First-principles data

We ran r²SCAN with HSE06 band edges on Ni on Mg's site in MgCuAs [P4/nmm] (in the growth that favours it most) and found that its midgap formation energy is 1.37 eV.
We ran r²SCAN+U on CuCr3(PO4)4 [Pm] (at 300 K) and found that its Λ_median of heat-carrying phonons is 70 nm, its median heat-carrier speed is 3.8 km s⁻¹ and its median lifetime of heat-carrying phonons is 18 ps.
We ran MACE-MPA-0+D3(BJ) (machine-learned potential) on triclinic Ba2LaRuO6 [P-1, no. 2] (+1% biaxial strain in the (100) plane) (remark: not the ground state) and found that its V/N is 16.0 Å^3/atom. When unstrained Ba2LaRuO6 (P-1) is measured, the volume is 15.59 Å³/atom (diffraction).
We ran DFT (r2SCAN) on tetragonal ordered BaPt2In0.5Ga1.5 [P-4m2, no. 115] and found that its Ba 5d projected DOS at the Fermi level (states/eV per Ba atom) is 0.42, its Pt 5d projected DOS at the Fermi level (states/eV per Pt atom) is 0.30, its In 5s projected DOS at the Fermi level (states/eV per In atom) is 0.076, its In 5p projected DOS at the Fermi level (states/eV per In atom) is 0.60, its Ga 4s projected DOS at the Fermi level (states/eV per Ga atom) is 0.094 and its Ga 4p projected DOS at the Fermi level (states/eV per Ga atom) is 0.44.